Calculated properties

Fe14CoIr [No. 65] by r2SCAN => E above hull 6 meV/atom, cohesion energy 4.90 eV/atom, density of states at the Fermi level 0.57 per eV per atom, bare linear specific-heat coefficient γ_b 21.3 mJ/(mol K²), ρ 8.98 g/cm³, spin-orbit-corrected formation energy per atom -0.076 eV/atom
BaCu2O2 [No. 141] by r2SCAN => vibrational entropy S_vib at T = 50 K 23.5 J/(mol K), vibrational entropy S_vib at T = 100 K 62.5 J/(mol K), vibrational entropy S_vib at T = 200 K 119.5 J/(mol K), vibrational entropy S_vib at T = 298 K 160.0 J/(mol K), vibrational entropy S_vib at T = 600 K 239.5 J/(mol K), vibrational entropy S_vib at T = 1000 K 301.5 J/(mol K)
ZrRhGa [P-62m] by PBEsol+DMFT => Sommerfeld coefficient 5.055 mJ/(mol K²)
zincblende AlAs [No. 216] by r²SCAN+rVV10, quasi-harmonic to first order, at constant pressure, with the electrons' part, if any => r2SCAN isobaric heat capacity at room temperature 44.0 J/(mol K); vs experiment: heat capacity 45.8 J/(mol K) (300 K)
CuZn15 [P-6m2] by r2SCAN => E above hull 6 meV/atom, cohesion energy 1.64 eV/atom, density of states at the Fermi level 0.18 per eV per atom, bare linear specific-heat coefficient γ_b 6.7 mJ/(mol K²), ρ 7.86 g/cm³
W76Zn24 glass by r2SCAN (remark: a learned potential made the glass; some cells are partly ordered) => phonon entropy at room temperature 4.45 k_B per atom, phonon zero-point energy 26.9 meV/atom
amorphous 29.9Al2O3-49.4BaO-20.8HfO2 (mol%) by r²SCAN+rVV10 (remark: a learned potential made the glass) => phonon entropy at room temperature 2.62 k_B per atom, phonon zero-point energy 69.6 meV/atom
Mg3Ir2RhGa3 [P-62m] by PBEsol+DMFT => Sommerfeld coefficient 8.883 mJ/(mol K²)
TiMoCu [No. 129] by PBEsol+DMFT => Sommerfeld coefficient 4.173 mJ/(mol K²)
BaSrCaRuO6 [No. 216] by PBEsol+DMFT (remark: not the ground state) => Sommerfeld coefficient 53.96 mJ/(mol K²)
YRu3Ni2 [P6/mmm] by PBEsol+DMFT => Sommerfeld coefficient 17.076 mJ/(mol K²)
double perovskite Sr2InTaO6 by r²SCAN, quasi-harmonic to first order, at constant pressure, with the electrons' part, if any => r2SCAN isobaric heat capacity at room temperature 206 J/(mol K)
Mo6GaSb [No. 200] by PBEsol+DMFT => Sommerfeld coefficient 10.720 mJ/(mol K²)
HfZrCoNi(110) slab [No. 38], 3.8 Å film by PBEsol+DMFT => Sommerfeld coefficient 8.768 mJ/(mol K²)
Sn7GeO16 [No. 71] by r2SCAN => heat capacity at 50 K and constant volume 48 J/(mol K), heat capacity at 100 K and constant volume 163 J/(mol K), heat capacity at 200 K and constant volume 338 J/(mol K), heat capacity at 298 K and constant volume 439 J/(mol K), heat capacity at 600 K and constant volume 547 J/(mol K), heat capacity at 1000 K and constant volume 578 J/(mol K)
YMgNiZn [No. 216] by r2SCAN => E above hull 99 meV/atom, cohesion energy 3.23 eV/atom, density of states at the Fermi level 0.53 per eV per atom, bare linear specific-heat coefficient γ_b 5.00 mJ/(mol K²), ρ 5.43 g/cm³